At the r2SCAN meta-GGA level, orthorhombic TaCoB (Pnma) shows an atomic volume of 10.8 Å³/atom.

According to r2SCAN+rVV10, CsNiRu2As3 (Immm) has an atomic volume of 24.4 Å³/atom.

According to r2SCAN meta-GGA, triclinic CaBe₂(BO₃)₂ (P1̄) has an atomic volume of 9.5 Å³/atom.

According to DFT (PBE), cubic MgZn₃O₄ (P4̄3m) has an atomic volume of 12.3 Å³/atom.

At the DFT-LDA level, beta-LiAl (under 20 GPa) shows an atomic volume of 12.1 Å³/atom.

According to DFT (PBEsol), tetragonal TiRuNiAl (P4mm) has an atomic volume of 13.1 Å³/atom.

According to PET-OMAD-S (machine-learned potential), zinc-blende HgTe has an atomic volume of 34.7 Å³/atom. In experiments on it, the volume is 33.85 Å³/atom (diffraction).

According to r2SCAN meta-GGA, monoclinic Ba₂PbO₃ (Cm) has an atomic volume of 20.6 Å³/atom.

According to DFT (PBE), orthorhombic LiSrAs (Pnma) has an atomic volume of 23.5 Å³/atom. Experiment gives it a volume of 23.13 Å³/atom (295 K, diffraction).

According to DFT-LDA, monoclinic MnNiCl₂I₂ (Cm) has an atomic volume of 23.8 Å³/atom.

According to MACE-MPA-0 (machine-learned potential), AgCuSn2 (P-3m1) has an atomic volume of 21.7 Å³/atom.

According to r2SCAN+U, orthorhombic MnBrCl (Pnma) has an atomic volume of 25.1 Å³/atom.

At the DFT (PBEsol) level, cubic VCr (Pm3̄m) shows an atomic volume of 11.9 Å³/atom.

At the r2SCAN meta-GGA level, YbMnB4 (P6/mmm) shows an atomic volume of 9.4 Å³/atom.

At the SevenNet-0 (machine-learned potential) level, tetragonal CaZnO₂ (I4₁/amd) shows an atomic volume of 12.2 Å³/atom.

At the r2SCAN meta-GGA level, tetragonal HfVAs (P4/nmm) shows an atomic volume of 16.1 Å³/atom.

At the r2SCAN meta-GGA level, Cs2Ca(O2)2 (I41/amd) shows an atomic volume of 19.2 Å³/atom.

At the PET-MAD-S 1.6 (machine-learned potential) level, orthorhombic HfGeSi (Fdd2) (under 1.5 GPa) shows an atomic volume of 16.6 Å³/atom.

According to r2SCAN+rVV10, KCrCl2 (C2/m) has an atomic volume of 26.1 Å³/atom.

At the r2SCAN meta-GGA level, tetragonal NiRu (P4/mmm) shows an atomic volume of 12.1 Å³/atom.

At the r2SCAN+U level, Mn5O8 (C2/m) shows an atomic volume of 10.5 Å³/atom. In experiments on it, the volume is 10.42 Å³/atom (diffraction).

At the r2SCAN meta-GGA level, trigonal La₂Mg (P3̄m1) shows an atomic volume of 32.0 Å³/atom.

At the r2SCAN meta-GGA level, fluorite-type NiSi₂ (under 20 GPa) shows an atomic volume of 11.8 Å³/atom. When NiSi2 (Fm-3m) at ambient pressure is measured, the volume is 13.17 Å³/atom (diffraction).

According to r2SCANh, rhombohedral KNa(NO₃)₂ (R3) (non-spin-polarized) has an atomic volume of 13.9 Å³/atom.